First-principles data

| formula | symmetry | system | functional | remark | highest Γ-point phonon frequency [1/cm] | measured |
|---|---|---|---|---|---|---|
| celestine (strontium sulfate) | - | - | r²SCAN+rVV10 | without LO-TO splitting | 1245 | highest zone-centre phonon 1190 cm⁻¹ (295 K, Raman spectroscopy) |
| BrClIK | C2/m, no. 12 | - | r²SCAN+rVV10 | without LO-TO splitting | 210 | - |
| BKMgO3 | C2/m, no. 12 | - | r²SCAN+rVV10 | without LO-TO splitting | 1292 | - |
| YInO3 (yttrium indium oxide) | R3c, no. 161 | - | r2SCAN | without LO-TO splitting | 595 | YInO3 (P63cm): highest zone-centre phonon 611 cm⁻¹ (powder, 295 K, Raman) |
| CsCl-type CaPd | - | - | PBEsol | without LO-TO splitting | 162 | - |
| titanium tantalum niobium germanide (TiTa2NbGe4) | I-4m2, no. 119 | - | PET-OMAD-S (machine-learned potential) | without LO-TO splitting | 271 | - |
| Ti2RuCu intermetallic | P4/mmm, no. 123 | - | LDA | without LO-TO splitting | 328 | - |
| vacancy-ordered double perovskite Rb2SnBr6 | Fm-3m | - | PBEsol | without LO-TO splitting | 211 | - |
| rock-salt tin arsenide | - | at 3 GPa | PBEsol | without LO-TO splitting | 114 | - |
| TaP2 (tantalum diphosphide) | C2/m, no. 12 | - | PBEsol | without LO-TO splitting | 450 | - |
| antifluorite lithium selenide | Fm-3m, no. 225 | - | PBE+D3(BJ) | without LO-TO splitting | 386 | - |
| NaCl-type rubidium hydride | - | - | PBE | without LO-TO splitting | 394 | - |
| Sr2HgN2 | I4/mmm | - | PBEsol | without LO-TO splitting | 607 | - |
| sodium neodymium titanium oxide (NaNdTi2O6) | Pmn21, no. 31 | - | r2SCAN | without LO-TO splitting | 818 | - |
| NiCuAl4 intermetallic | P4/mmm, no. 123 | - | MACE-MPA-0 (machine-learned potential) | without LO-TO splitting | 361 | - |
| orthorhombic platinum silicide | Pnma, no. 62 | - | PBEsol | without LO-TO splitting | 411 | - |
| AlNbC2 | P-6m2 | - | PET-OMAD-S (machine-learned potential) | without LO-TO splitting | 578 | - |
| half-Heusler HfNiSn | F-43m | - | PET-MAD-S 1.6 (machine-learned potential) | without LO-TO splitting | 229 | - |
| cubic lanthanum dihydride | - | +0.5% biaxial strain in the (001) plane | PET-MAD-S 1.6 (machine-learned potential) | without LO-TO splitting | 952 | - |
| ScVO4 (scandium vanadate) | P-43m, no. 215 | - | r2SCAN | without LO-TO splitting | 957 | ScVO4 (I41/a): highest zone-centre phonon 826.1 cm⁻¹ (powder, Raman) |
| TiN (titanium nitride) | - | -0.75% biaxial strain in the (001) plane | AM05 | without LO-TO splitting | 560 | - |
| BBiF6 | P1, no. 1 | - | r²SCAN+rVV10 | without LO-TO splitting | 1111 | - |
| CdO | Fm-3m | - | PBEsol | without LO-TO splitting | 259 | highest zone-centre phonon 262 cm⁻¹ (rocksalt, infrared measurements) |
| Al3As4Sb | P-43m, no. 215 | - | GFN1-xTB (tight binding) | without LO-TO splitting | 322 | - |
| rock-salt YSb | Fm-3m | - | RPBE | without LO-TO splitting | 152 | - |
| AuGa2 | Fm-3m | at 2.5 GPa | MACE-MPA-0 (machine-learned potential) | without LO-TO splitting | 143 | - |
| hexagonal magnesium diboride | - | at 20 GPa | PET-OMat-S (machine-learned potential) | without LO-TO splitting | 747 | - |
| BaAl2TeBr6 | P1 | - | r²SCAN+rVV10 | without LO-TO splitting | 406 | - |
| scandium aluminum nitride (ScAl2N3) | I-4m2, no. 119 | - | LDA | without LO-TO splitting | 763 | - |
| L12 Pd3Sn | Pm-3m | - | PET-OMAD-S (machine-learned potential) | without LO-TO splitting | 203 | - |
| BInNP | P3m1, no. 156 | - | LDA | without LO-TO splitting | 946 | - |
| lithium thallium germanide (LiTlGe) | F-43m, no. 216 | - | PET-OMAD-S (machine-learned potential) | without LO-TO splitting | 227 | - |